Crystal & Space group & System & experiment & Theory & Calculated bandgap [eV] \\
\hline
ScPdCu & I4mm & - & - & optPBE-vdW & 0.00 \\
trigonal ordered WSiAs$_{0.5}$P$_{2.5}$ & P3m1 & - & - & HSE06 & 0.89 \\
monoclinic ordered Cu$_{2}$CdGeSe$_{0.5}$S$_{0.5}$Te$_{3}$ & Cm & - & - & v2-sregTM & 0.16 \\
AgZnCoF6 & Cc & - & - & HSE06 & 1.86 \\
Sr6CdZr(BO3)6 & R-3 & - & - & HSE06 & 5.92 \\
GaIn3As4 & P2/m & - & GaIn3As4 (alloy, F-43m): band gap 0.57 eV (13 K, photoluminescence) & HSEsol & 0.00 \\
monoclinic Sr$_{2}$GdMoO$_{6}$ & P2$_{1}$/c & - & - & HSE06 & 1.55 \\
orthorhombic Mn$_{2}$Pt$_{3}$Cu$_{3}$ & Pmmm & - & - & r2SCAN & 0.00 \\
CsPb2F5 & I4/mmm & +1.6% uniaxial strain along [100] & - & r2SCAN & 4.16 \\
CaNi2F6 & P-31m & - & - & GW (G0W0@r2SCAN) & 7.41 \\
monoclinic Na$_{2}$ZnGe$_{2}$S$_{6}$ & Cc & using the r²SCAN-relaxed structure & band gap 3.25 eV & G0W0@PBE & 3.90 \\
NaPtF6 & P312 & - & - & HSE06 & 1.51 \\